DFT results

We ran r²SCAN+rVV10 on CoBi2O6 [P-31m, trigonal] and found that its volume is 12.4 Å³/atom.
We ran MACE-MPA-0 (a learned potential that was trained on PBE), at its own relaxed structure and not DFT's on rutile MgF2 [P42/mnm, tetragonal] and found that its volume is 11.4 Å³/atom. Experimentally, it has a volume of 10.88 Å³/atom (diffraction).
When In2MoO3 [P3, trigonal] is calculated with r2SCAN meta-GGA, the volume is 15.6 Å³/atom.
When AgTaS3 [P31, trigonal] is calculated with r2SCAN meta-GGA, the volume is 21.7 Å³/atom. When AgTaS3 (Cmc21) is measured, the volume is 18.39 Å³/atom (diffraction).
When defect chalcopyrite CdAl2Se4 is calculated with r2SCAN meta-GGA, the volume is 26.1 Å³/atom. Experiment gives it a volume of 25.20 Å³/atom (diffraction).
When MoSiGe [P3212] (at 6 GPa) is calculated with HSE06 hybrid DFT, the volume is 13.6 Å³/atom.
We ran DFT (PBEsol) on IrPt [R-3m, rhombohedral] and found that its volume is 14.6 Å³/atom.
When PbPaWO6 [P-31c, trigonal] is calculated with r2SCAN meta-GGA, the volume is 15.7 Å³/atom.
We ran HSE12s+SOC on Hf3Zr3PtCu [R3] and found that its volume is 20.0 Å³/atom.
We ran r²SCAN+rVV10 on Y2InTe4 [C2/m, monoclinic] and found that its volume is 33.7 Å³/atom.
When KCuO [Cmcm, orthorhombic] is calculated with r²SCAN+D3(BJ)-ATM, the volume is 20.8 Å³/atom. When KCuO (I-4m2) is measured, the volume is 19.82 Å³/atom (diffraction).
When Cs3CuCl5 [Ibam, orthorhombic] is calculated with r²SCAN+rVV10, the volume is 33.3 Å³/atom.